Computed values

Within r²SCAN, CdGaAsSe in R3m is found to have a cell volume per atom of 26 Å³/atom.

Within r2SCAN+rVV10, monoclinic CoAlCrBSe6 in C2/m, #12 is found to have a cell volume per atom of 19 Å³/atom.

tetragonal ordered ZnSe0.5S0.5 in P-4m2, #115 (4/4 superlattice) was studied in r²SCAN, where its cell volume per atom equals 21 Å³/atom.

monoclinic GdAlCl6 in C2, #5 was studied in r2SCAN+rVV10, where its cell volume per atom equals 26 Å³/atom.

Within GGA-PBEsol, rhombohedral Sc3As2 in R-3m, #166 is found to have a cell volume per atom of 22 Å³/atom. Experimentally, Sc3As2 (Pnma) has a volume of 20.49 Å³/atom (diffraction).

Within MACE-MPA-0+D3(BJ) (machine-learned potential), tetragonal MgSeO4 in I-4, #82 is found to have a cell volume per atom of 18 Å³/atom.

Within PET-OMat-S+D3(BJ) (machine-learned potential), rhombohedral Au3VSSe3 in R3m, #160 is found to have a cell volume per atom of 26 Å³/atom.

Within r²SCAN, orthorhombic TaCuAl in Imma, #74 is found to have a cell volume per atom of 14 Å³/atom.

Within HISS, orthorhombic Nb2TiVO8 in Cmmm, #65 is found to have a cell volume per atom of 11 Å³/atom.

orthorhombic CeVSb3 in Pbcm, #57 was studied in r2SCAN+rVV10, where its cell volume per atom equals 25 Å³/atom.

Within GGA-PBEsol, orthorhombic ordered Al0.5Ga0.5P0.5Sb0.5 in Pmc2_1, #26 is found to have a cell volume per atom of 24 Å³/atom.

Within r²SCAN, CaCo2Si2N in I4/mmm is found to have a cell volume per atom of 14 Å³/atom.

hexagonal ordered K2NaP0.5As0.5 in P-6m2, #187 was studied in GGA-PBEsol, where its cell volume per atom equals 31 Å³/atom.

CaPdSn in Pnma was studied in r²SCAN, where its cell volume per atom equals 23 Å³/atom.

Within r²SCAN, tetragonal Sr2MgPd4Sn3 in P-4m2, #115 is found to have a cell volume per atom of 23 Å³/atom.

Pt2Ag3 in R-3m was studied in r²SCAN, where its cell volume per atom equals 16 Å³/atom.